Computed values

* thallium(I) nitrate (R3m, no. 160): r2SCAN (remark: doubtful: it relaxed to a cell whose proportions differ from the given one's by over 8%) formation energy -0.57 eV per atom [expt.: TlNO3 (Pnma): formation enthalpy -58.2 kcal/mol (298 K)]
* TiMnLa2S6 (P21/c, no. 14): r2SCAN formation energy -1.95 eV per atom
* Y2Pt7Ga12 (P-6): r2SCAN formation energy -0.78 eV per atom
* Fe2RuSi (P4mm): r2SCAN formation energy -0.26 eV per atom
* Ga5N4As (R3m, no. 160): LDA (remark: doubtful: it includes the strain energy of another functional's geometry) formation energy -0.60 eV per atom
* Ni3Te2 (R32, no. 155): r2SCAN formation energy -0.16 eV per atom
* LiFeAlH6 (R3): r2SCAN formation energy -0.04 eV per atom
* OsBi2SrO8 (Cmmm, no. 65): r2SCAN formation energy -1.45 eV per atom
* SrBa3PBr5 (Imm2, no. 44): HSE06 formation energy -2.18 eV per atom
* Ga5Co4Mn (P4/mmm, no. 123): r2SCAN formation energy -0.18 eV per atom
* Cd4Se2STe (Pm): PET-OMat-S (machine-learned potential) formation energy -0.57 eV per atom
* B20 GaPd: LDA formation energy -0.70 eV per atom [expt.: formation enthalpy -143.2 kJ/mol (powder, direct synthesis calorimetry)]
* AuCeFrTe3 (Cmcm, no. 63): r2SCAN+rVV10 formation energy -1.13 eV per atom
* HgLa2S4 (I-42d, no. 122): r2SCAN formation energy -1.78 eV per atom
* Nb10NaO18 (P21/c, no. 14): r2SCAN formation energy -2.68 eV per atom
* C21H13ClO (P-1, no. 2): r2SCAN+rVV10 formation energy -0.02 eV per atom